First-principles data

At the DFT-HSE06 level, ordered SnTe0.25S0.75 (Pmn21) shows a calculated energy gap of 0.77 eV.
At the r2SCAN+rVV10 level, Na2TeBr6 (R-3) (remark: without LO-TO splitting) shows a highest optical phonon frequency at Γ of 203 1/cm.
At the DFT-r2SCAN level, Ga5CoYb (P4/mmm) shows an unscreened Drude plasma energy of 4.29 eV, a smallest eigenvalue of the unscreened plasma frequency tensor of 3.42 eV, a position of the lowest plasmon resonance of 14.89 eV, a solar absorptance of an opaque sample of 41 %, a visible light transmittance of a 10 nm film of 15 % and a spectral extent of optical hyperbolicity of 0.00 eV.
At the r2SCAN+rVV10 level, the (0001) surface of Zr10In3Bi3 (P-62m) shows a surface formation energy of 1.52 J m⁻².
At the DFT-r2SCAN level, Cu2ZnSiS4 (Pc) shows a largest linear electro-optic coefficient of 1.76 pm/V, a maximum electro-optic figure of merit n³r of 31.8 pm/V and a max. EO figure of merit n³r/ε_r (ε_r parallel to the field) of 3.55 pm/V.
According to G0W0+BSE, CaMgS2O8 (R-3) has a lowest direct exciton binding energy of 1.397 eV, an energy of the first bright exciton of 8.406 eV and a refractive index at 589 nm including excitonic effects of 1.669.
According to DFT-r2SCAN, CsLiSO3·2H2O (Cm) has a largest phonon frequency in the Brillouin zone of 3464 1/cm, a highest long-wavelength LO phonon frequency ω_LO of 3464 1/cm, a DOS-weighted average phonon frequency ω_av of 814 1/cm, a first-moment Debye temperature of 1562 K, a max. phononic bandgap width of 1602 1/cm and a vibrational zero-point energy of 151.4 meV/atom.
At the DFT-r2SCAN level, ZnAg4Ca (Pmma) shows a mean atoms-in-molecules (AIM) charge on Ca of 1.42 e, a mean atoms-in-molecules (AIM) charge on Ag of -0.38 e and a mean atoms-in-molecules (AIM) charge on Zn of 0.12 e.
At the DFT-r2SCAN level, Pt9CoHf2 (P4/mmm) shows a calculated energy gap including spin-orbit interaction of 0.00 eV.
At the DFT-PBEsol level, Na3SbCo2O6 (C2/m) (parallel magnetic moments) shows a cell parameter a of 5.393 Å, a b of 9.072 Å, a c lattice constant of 5.634 Å, a ρ_calc of 5.134 g/cc and an average distance from each atom to its closest neighbor of 2.114 Å. As measured, Na3SbCo2O6 (C2/m) has a = 5.356, b = 9.27, c = 5.649 Å (295 K, powder X-ray diffraction, on the paper's own axes).
According to DFT-r2SCAN, the (110) surface of InZnNiTi (F-43m) (thickness t = 4.4 Å) has a surface formation energy of 1.22 J m⁻².
At the DFT-HSE06 level, CaCs2GeCl6 (Fm-3m) shows a ρ_calc of 3.133 g/cc, an average distance from each atom to its closest neighbor of 2.900 Å, a cell parameter a of 10.78 Å and an average distance from the Ca site to its 6 nearest neighbors of 2.726 Å.
According to DFT-r2SCAN, K3HS2O8 (C2/c) has a C46 of 6.0 GPa.
According to r2SCAN+rVV10, Sr3Te2S (I4/mmm) has a B_0 of 40 GPa.
At the DFT-HSE06 level, Ga on Sn's site next to Y on Sn's site in alpha-SnO (P4/nmm) shows a metastable double donor level (+/2+) above E_v of 0.41 eV, a metastable double donor level (+/2+) below E_c of 0.20 eV, a metastable donor level (0/+) above E_v of 0.24 eV and a metastable donor level (0/+) below E_c of 0.38 eV.
At the DFT-r2SCAN level, ZnSe (R3m) (temperature: 300 K) shows a force from third-order IFCs as % of that from second-order IFCs at classical thermal displacements of 22, a percentage contribution of four-phonon processes to the scattering of heat-carrying phonons of 16 and an off-diagonal contribution to lattice thermal conductivity in percent of 1.
According to DFT-r2SCAN, Pb2K2O3 (I213) has a shear elastic modulus of 15.4 GPa, a Young modulus of 38.2 GPa, a negative ratio of transverse to axial strain of 0.24, a ρ_calc of 5.95 g/cc, a bulk modulus (K) of 24.5 GPa and a universal anisotropy index (5G_V/G_R + K_V/K_R − 6) of 0.01. Experiment gives it a density of 5.98 g/cm³ (cubic).
At the DFT-HSE06 level, RhTa4 (I4/m) shows a calculated energy gap of 0.00 eV.
According to DFT-PBEsol, AlIn2ScN4 (Pm) has a mean nearest-neighbour (NN) distance of indium for a coordination number of 4 of 2.149 Å.
At the r2SCAN+rVV10 with HSE06 band edges level, I-42d CuGaS2(103) on Pnnm FeP2(010) shows a valence band offset of CuGaS2 with respect to FeP2 of 0.582 eV and a conduction band offset of CuGaS2 with respect to FeP2 of 1.15 eV.
According to r2SCAN+SOC, V2WO8 (Cm) has an electrical conductivity per relaxation time σ/τ of the undoped material at 900 K of 0.00056 ×10¹⁸ per Ω m s.
At the PET-OMAD-S (machine-learned potential) level, VLiO3 (Cm) shows a mean atomic volume of 15.2 Å³ per atom.
At the DFT-r2SCAN level, Mg6Ge2Si (Immm) shows a dimensionless Fröhlich hole–phonon coupling constant of 0.354, a binding energy E_pol of a hole polaron of 13 meV, a polaron-renormalized hole effective mass of 0.41 m₀ and an averaged LO-phonon energy E_LO of 37 meV.
According to DFT-r2SCAN, Pt5SrSi2 (Immm) has a C44 of 52.5 GPa, a C55 of 104 GPa and a C66 of 69.9 GPa.
At the DFT-r2SCAN level, Ta4MnS8 (P63/mmc) shows a calculated energy gap of 0.00 eV. Measurements on it find a band gap of 0 eV (metallic, no gap).
According to DFT-r2SCAN, Ca5Mg2Ni2 (Cmce) has a bulk resistivity times mean free path along the axis where the product is largest of 33.2 ×10⁻¹⁶ Ω m².
According to DD-r2SCANH, Li4Na2AsSb (Pmm2) has a calculated energy gap of 1.39 eV.
According to r2SCAN+SOC, holes in LiAsF6·3H2O (P63mc) has a largest ratio of power factor to scattering time at room temperature of 11 ×10¹⁰ W/(m K² s), a largest ratio of power factor to scattering time at 600 K of 18 ×10¹⁰ W/(m K² s) and a largest ratio of power factor to scattering time at 900 K of 26 ×10¹⁰ W/(m K² s).
According to optPBE-vdW, ordered Hf0.5Zr0.5N (P63/mmc) has an electronic DOS in a window of about ±0.2 eV centered on the Fermi energy of 0.092 states/eV per atom.
According to DFT-r2SCAN, CuRh5V4 (P4/mmm) has a mean atoms-in-molecules (AIM) charge on V of 1.09 e, a mean atoms-in-molecules (AIM) charge on Rh of -0.90 e and a mean atoms-in-molecules (AIM) charge on Cu of 0.14 e.
At the r2SCAN shifted to the HSE06 gap level, PuPa3Cs2O12 (R-3m) shows a direct optical absorption onset E_onset at 1 μm⁻¹ of 2.90 eV, a calculated absorption onset relative to the band gap of 0.06 eV, a direct optical absorption onset E_onset at 10 μm⁻¹ of 3.14 eV, an α at 589 nm (direct transitions only) of 0.00 per μm and an ideal PCE at 0.5 μm absorber thickness (direct transitions only) of 5.7 %.
At the DFT-r2SCAN level, NbMg14Sb (P-6m2) shows a number of interstitial electrons per formula unit of 0.32.